First-principles data

r²SCAN+D3(BJ) run on AgH4WNS4 (I-4, No. 82) (remark: without LO-TO splitting) finished: maximum zone-center phonon frequency (no LO-TO splitting) = 3376 1/cm
DFT-r2SCAN run on BiCu3S4 (I-42m, No. 121), V_S^{×} center, S-rich chemical potentials finished: unrelaxed defect formation energy = 1.78 eV, ΔM_tot = 0.0 μB
DFT-r2SCAN run on Co55Fe22B15Ga8 metallic glass (remark: a learned potential made the glass) finished: material density = 8.153 g/cc, average coordination number = 12.145, average bond length = 2.468 Å, E_form = 0.011 eV atom⁻¹
r²SCAN+rVV10 run on PbAc2Si2S8 (Cc, No. 9) finished: E above hull = 0.0 meV atom⁻¹, cohesive energy (E_coh) = 4.99 eV atom⁻¹, D_calc = 4.80 g/cc, formation energy with SOC = -1.504 eV atom⁻¹
r²SCAN+rVV10 run on C9H9CrNO7 (Cc, No. 9) finished: EFG tensor eigenvalue V_zz for N = -5.57 ×10²¹ V/m², η_Q(N) = 0.55, magnitude of e²qQ/h at the N site = 2.75 MHz, position of the highest-frequency peak in the nitrogen NQR spectrum = 2.44 MHz, EFG tensor eigenvalue V_zz for Cr = 3.75 ×10²¹ V/m², η_Q(Cr) = 0.09
DFT-HSE06 run on amorphous HfSiO4, Hf on Si's site (remark: this method failed its lab check; a learned potential made the glass) finished: standard deviation of the thermodynamic transition level ε(+1/0) with respect to the VBM, over sites = 0.20 eV
r²SCAN, with HSE06's ε∞ run on Na2MnSn3O8 (R3m, No. 160) finished: largest g_33 over all crystal orientations = 136.4 mV m/N, max. k_t² = 5.5 %, max. thickness-shear k² = 5.5 %, (e31,f²/ε)_max = 5.8 GPa
DFT-r2SCAN run on Ge5Se6 (C2/m, No. 12) finished: Fermi velocity (RMS average) = 4.36 10⁵ m/s, a-axis plasma frequency = 2.90 eV, Drude plasma frequency for E ∥ b = 2.74 eV, Drude plasma frequency for E ∥ c = 3.06 eV
r²SCAN + SOC run on LaInPO (R-3m, No. 166) finished: undoped thermopower at 900 K with ∇T along a = -259 μV K⁻¹
r²SCAN+rVV10 run on Y2TeSe2 (Immm, No. 71), at 600 kelvin finished: frequency at which the normalised accumulated lattice thermal conductivity reaches 50% = 59 1/cm, frequency at which the normalised accumulated lattice thermal conductivity reaches 90% = 132 1/cm
DFT-r2SCAN run on CsGeON (Pca21, No. 29) finished: magnitude of e²qQ/h at the Ge site = 27.6 MHz, position of the highest-frequency peak in the germanium NQR spectrum = 4.52 MHz, EFG tensor eigenvalue V_zz for O = 9.84 ×10²¹ V/m², η_Q(O) = 0.12, magnitude of e²qQ/h at the O site = 6.09 MHz, position of the highest-frequency peak in the oxygen NQR spectrum = 1.82 MHz
DFT-r2SCAN run on AlB2-type MgB2 (P6/mmm), (10-10) surface, ending in B over B finished: WF = 4.67 eV
DFT-r2SCAN run on Y2Nb2C3 (C2/m, No. 12) finished: shear modulus = 109 GPa, E-modulus = 264 GPa, Poisson's ratio (μ) = 0.21, D_calc = 6.04 g/cc, bulk modulus −V(∂P/∂V) = 149 GPa, universal anisotropy factor A_U = 0.23
DD-RSH-CAM run on Cs3TaSe4 (I-42m) finished: computed E_g = 4.43 eV
r²SCAN+rVV10 run on C13H9AgN4O3 (Cc, No. 9) finished: conduction-band effective mass = 1.40 m_0
DFT-r2SCAN run on MnCu2 (Cmme, No. 67) finished: shear modulus = 59 GPa, E-modulus = 153 GPa
DFT-r2SCAN run on (100)-oriented ullmannite-type PdSbS surface, top layer SbS, then Pd finished: WF = 4.93 eV
DFT-r2SCAN run on manganese monoboride (I41/amd, No. 141) finished: product of resistivity and electron mean free path along the least favourable axis = 20.8 ×10⁻¹⁶ Ω m², transport spin polarization P_t = -4 %
MS2 run on zirconium disulfide (R-3m, No. 166), 2D form, 1L finished: valence band maximum below the vacuum level = 6.73 eV; vs experiment: ZrS2 (P-3m1): surface ionisation energy 6.9 eV (single crystal, (001) face, photoemission threshold)
DFT-r2SCAN run on monoclinic rubidium molybdate finished: incompressibility = 29 GPa
DFT-r2SCAN run on Y3ScPd8Cu4 (Immm, No. 71) finished: computed E_g = 0.00 eV
DFT-r2SCAN run on ZnGa4 (P4/mmm, No. 123) finished: Zn-3d N(E_F) per eV per Zn atom = 0.018, Ga-4s N(E_F) per eV per Ga atom = 0.072, Ga-4p N(E_F) per eV per Ga atom = 0.38
DFT-r2SCAN run on Ca3Cu8Sn4 (P63mc, No. 186) finished: DOS at the Fermi level = 0.37 per eV per atom
r²SCAN+rVV10 run on K3PaV2Se6 (C2/m, No. 12) finished: magnetic moment = 0.00 μB per atom
r²SCAN+rVV10 run on Cd4TeSe3 (R3m), (11-20) surface, ending in Cd4TeSe3 over Cd4TeSe3 finished: mean in-plane tensile surface stress = 0.3 N/m
DFT-r2SCAN run on YNiPt (P-62m, No. 189) finished: DOS at the Fermi level = 0.49 per eV per atom
r²SCAN with HSE06 band edges run on Ca4Al2Si2O11 (C2, No. 5) finished: p-type limit of E_F − E_V = 0.90 eV, n-type doping limit below the CBM = 2.30 eV
DFT-r2SCAN run on ZrZnGaAl (Pmmm, No. 47) finished: Zr 4d PDOS per atom integrated over occupied states = 3.6, centre of gravity of the occupied Zr 4d states with respect to the Fermi energy = -2.45 eV, Zn 3d PDOS per atom integrated over occupied states = 9.9, centre of gravity of the occupied Zn 3d states with respect to the Fermi energy = -7.75 eV, Ga 4s PDOS per atom integrated over occupied states = 1.1, centre of gravity of the occupied Ga 4s states with respect to the Fermi energy = -7.10 eV
r²SCAN + SOC run on TiAs2O7 (C2/c), holes finished: Seebeck coefficient at 600 K and a carrier concentration of 1e+18 cm⁻³ = 762 μV K⁻¹, Seebeck coefficient at 600 K and a carrier concentration of 1e+19 cm⁻³ = 564 μV K⁻¹, Seebeck coefficient at 600 K and a carrier concentration of 1e+20 cm⁻³ = 366 μV K⁻¹, Seebeck coefficient at 600 K and a carrier concentration of 1e+21 cm⁻³ = 173 μV K⁻¹
DFT-r2SCAN run on Sr3Ir2As4 (C2/m, No. 12) finished: shear modulus = 27.8 GPa, E-modulus = 70.3 GPa, Poisson's ratio (μ) = 0.27, D_calc = 7.36 g/cc, bulk modulus −V(∂P/∂V) = 46.1 GPa, universal anisotropy factor A_U = 2.3
r²SCAN+U run on LaMnGaO5 (Pbam, No. 55) finished: ΔE to next VB (same spin) = 0.00 eV
r²SCAN+rVV10 run on (212)-oriented Pb9TiO11 surface (P4, No. 75) finished: surface formation energy = 0.46 J/m2